First-principles data

r2SCAN meta-GGA run on tetragonal ZnFe₄ in I4/m finished: local magnetic moment on Fe = 2.82 μ_B, local magnetic moment on Zn = -0.09 μ_B
GW (G0W0 from r2SCAN) run on Sb2S2Se in R3m finished: theoretical VBM–CBM gap = 0.5 eV; vs lab value: Sb2S2Se (alloy, Pnma): band gap = 1.42 eV (film, optical transmission)
r2SCAN+rVV10 run on RbEuCl3 in Pnma finished: average atomic basin volume of rubidium from Bader analysis = 28.7 Å³, average atomic basin volume of europium from Bader analysis = 20.2 Å³, average atomic basin volume of chlorine from Bader analysis = 36.6 Å³
r2SCAN meta-GGA run on rhombohedral AgRh₂Mg₄ in R3̄m finished: intraband plasma frequency = 4.88 eV, rms Fermi velocity ⟨v_F²⟩^(1/2) = 6.94 ×10⁵ m/s, ρ_0λ product = 15.5 ×10⁻¹⁶ Ω m², ħω_p,min = 4.50 eV, ħω_p (max) = 5.07 eV, ρλ along the most favorable axis = 14.4 ×10⁻¹⁶ Ω m²
r2SCAN+rVV10 run on Fm-3m Au(111) on I-42m Cu2ZnGeSe4(103) (remark: this method failed a lab check: work of separation) finished: work per unit area to separate the interface into two free surfaces = 0.909 J/m2
r2SCAN meta-GGA run on tetragonal SnPt₆V in P4/mmm (remark: metallic, and in good metals electrons carry most of the heat) finished: Pugh's ratio B/G = 3.03, longitudinal wave speed c_L = 4.34 km/s, S-wave velocity V_S = 2.08 km/s, v_m = 2.34 km/s, θ_D = 279 K, minimum lattice contribution to the thermal conductivity = 0.76 W/m-K
r2SCAN with HSE06 band edges run on CdGa4P4S in R3m, Co on Ga's site, site 3a at 0 0 0.2 (remark: further charges may be stable) finished: no. of unpaired electrons for defect charge +1 = 1, no. of unpaired electrons for defect charge -1 = 3, no. of unpaired electrons for defect charge -2 = 2
r2SCAN meta-GGA run on monoclinic AlPt₂Ca₂(001) in C2/c, outermost layer a half layer of Al, subsurface Ca finished: azimuthally averaged tensile surface stress = 1.3 N/m
optB88-vdW run on trigonal SnHfS₂Te₂ in P3m1, neutral Sn-on-Hf antisite (Sn_Hf), pure-element reservoirs, 24-atom supercell finished: defect formation enthalpy ΔH_f = 3.5 eV
r2SCAN meta-GGA run on monoclinic Th₃As₅S in C2/m finished: compression modulus = 94 GPa
r2SCAN meta-GGA run on Cs2SnO3 in Cmcm finished: density = 5.60 g cm⁻³, formation energy ΔE_cp relative to the most competing phases = -51 meV/atom, cohesive energy E_c = 3.94 eV atom⁻¹
GGA-PBEsol run on BiIn₂Sr, (100)-oriented film, about 10 Å thick, orientation given in the ordered crystal's axes, with aluminum in place of the outermost indium finished: mean NN distance = 2.945 Å, separation of the outermost nuclei along the surface normal = 7.906 Å, nearest-neighbour separation between a substitutional atom and the host film = 2.783 Å